Calculated properties

Sc₂ZrTaN₅ in C2/m; r²SCAN; computed direct band gap 0.44 eV
Li₂CeMoO₄ in I-4m2; HSE; computed direct band gap 2.36 eV
MoB₂O₆ in C2; r²SCAN; computed direct band gap 3.22 eV
GaPSe₄ in I-4; HSE; computed direct band gap 2.83 eV; computed energy gap including spin-orbit interaction 2.24 eV
C₆H₆NO₆PZn in P2₁/m; HSE; computed direct band gap 4.21 eV; computed energy gap including spin-orbit interaction 4.05 eV
Cs₂AlTe₃O₁₂ in R-3m; HSE; computed direct band gap 0.52 eV
Sr2(CN2)Cl2 in C2/m; GW (G0W0 from r2SCAN); computed direct band gap 7.02 eV; quasiparticle renormalization factor Z at the VBM 0.80; quasiparticle weight at the conduction band minimum 0.86; computed energy gap including spin-orbit interaction 6.57 eV; computed minimum direct band gap with spin-orbit coupling 7.01 eV
rock-salt sodium fluoride, at the r²SCAN equilibrium geometry; G0W0 from r2SCAN; computed direct band gap 11.82 eV [experimental value: band gap = 11.5 eV]
Fr2CrS2 in Ibam; HSE; computed direct band gap 2.35 eV; computed energy gap including spin-orbit interaction 2.25 eV
hexagonal perovskite Ba₅Nb₄O₁₅; HSE; computed direct band gap 4.17 eV [experimental value: smallest direct gap = 3.9 eV (powder, diffuse reflectance)]
Rb₃CmO₄ in P2/c; r²SCAN; computed direct band gap 0.58 eV
ordered PrB₂O₄I₀.₅Cl₀.₅ in P-1; HSE (remark: 4f levels left out); computed direct band gap 3.88 eV
CoCrB2O6 in C2/c; r2SCAN+U; computed direct band gap 1.71 eV
C₆H₁₈N₁₆O₆ in P-1; HSE; computed direct band gap 2.90 eV; computed energy gap including spin-orbit interaction 2.86 eV
ordered MgTe₀.₂₅Se₀.₇₅ in R3m; HSE; computed direct band gap 2.46 eV; computed energy gap including spin-orbit interaction 2.17 eV; computed minimum direct band gap with spin-orbit coupling 2.17 eV
Ba₂BiAlO₆ in Fm-3m; HSE; computed direct band gap 1.19 eV
AgGeTeO6 in C2/c; r²SCAN; computed direct band gap 0.74 eV; computed energy gap including spin-orbit interaction 0.70 eV
Rb2CoO4 in Pnma; r2SCAN+U; computed direct band gap 0.51 eV
C6H4Cl3CsN2O3 in P21/m; r2SCAN+rVV10; computed direct band gap 3.67 eV
AsSeI in P2₁/c; HSE; computed direct band gap 2.11 eV; computed energy gap including spin-orbit interaction 2.00 eV; computed minimum direct band gap with spin-orbit coupling 2.06 eV
NaCo₂FeF₈ in Cmmm; HSE; computed direct band gap 2.90 eV
Ag2PtCl6 in R-3; HSE; computed direct band gap 2.86 eV; computed energy gap including spin-orbit interaction 2.79 eV; computed minimum direct band gap with spin-orbit coupling 2.90 eV
chalcopyrite In₀.₅Al₀.₅As; HSE; computed direct band gap 1.64 eV; computed energy gap including spin-orbit interaction 1.55 eV
Mn₈O₂₁ in P-1; HSE; computed direct band gap 1.53 eV
LiPdPSe₄ in I4/mcm; HSE; computed direct band gap 2.00 eV; computed energy gap including spin-orbit interaction 1.52 eV
spinel Lu₂MnS₄; HSE; computed direct band gap 2.65 eV
2H beta-gallium(II) selenide; HSE06+D3; computed direct band gap 1.73 eV; computed energy gap including spin-orbit interaction 1.63 eV; D_calc 5.25 g/cm^3; energy above the lowest-energy combination of other phases -85 meV per atom [experimental value: smallest direct gap = 1.97 eV (powder, diffuse reflectance), band gap = 2.01 eV (295 K, photoluminescence peak), density = 5.03 g/cm³ (hexagonal)]
Na₈TiP₄ in Fd-3m; HSE; computed direct band gap 2.15 eV; computed energy gap including spin-orbit interaction 2.07 eV
MgGaON in Pca2₁; HSE; computed direct band gap 3.45 eV; computed energy gap including spin-orbit interaction 3.43 eV
Y₃Si₆N₁₁ in P4bm; GW (G0W0 from r2SCAN); computed direct band gap 4.86 eV; quasiparticle renormalization factor Z at the VBM 0.79; quasiparticle weight at the conduction band minimum 0.82; computed energy gap including spin-orbit interaction 4.80 eV; computed minimum direct band gap with spin-orbit coupling 4.86 eV
SrSnS₂ in Cm; HSE; computed direct band gap 0.84 eV; computed energy gap including spin-orbit interaction 0.84 eV; computed minimum direct band gap with spin-orbit coupling 0.84 eV
Rb₄HfO₄ in P2₁/c; HSE; computed direct band gap 4.13 eV; computed energy gap including spin-orbit interaction 4.11 eV